Computed values

chalcopyrite MgSiN2 (space group I-42d) by r2SCAN -> Pugh's ductility index (B/G) 1.76, speed of longitudinal sound waves 10.2 km/s, transverse speed of sound 5.81 km/s, mean acoustic wave velocity 6.46 km/s, Debye temperature 877 K, minimal lattice thermal conductivity (k_min) 2.5 W/(m K) [measured: MgSiN2 (Pna21): longitudinal speed of sound 10.33 km/s (polycrystal), transverse speed of sound 5.99 km/s (polycrystal), mean speed of sound 6.65 km/s (polycrystal), Debye temperature 900 K (polycrystal, from elastic constants)]